r2SCAN predicts that Cu3SbS2 (No. 12) has a bare intraband plasma frequency ħω_p of 3.27 eV, a lowest principal unscreened plasma frequency of 2.07 eV, a lowest plasmon energy of 17.53 eV, an absorptance averaged over the solar spectrum in the opaque limit of 53 %, a T_vis of a 10 nm film of 42 % and a width of the photon-energy range with hyperbolic dispersion of 0.00 eV. When NbN (P-6m2) is measured, the volume is 10.44 Å³/atom (diffraction). r2SCAN gives WC-type niobium nitride an average volume per atom of 10.9 Å3/atom. r2SCAN gives Ca2TiRh5Si2 (No. 127) a magnitude of the Ti quadrupole coupling constant of 4.27 MHz, a position of the highest-frequency peak in the titanium NQR spectrum of 0.914 MHz, an electric field gradient Vzz at Si of -0.40 ×10²¹ V/m² and an asymmetry parameter η of the Si EFG tensor of 0.44. r2SCAN with HSE06 band edges gives a fluorine interstitial (F_i) in SrCaF4 (No. 166) a number of unpaired electrons in the +1 charge state of 0.00, a number of unpaired electrons in the 0 charge state of 1 and a number of unpaired electrons in the -1 charge state of 0.00.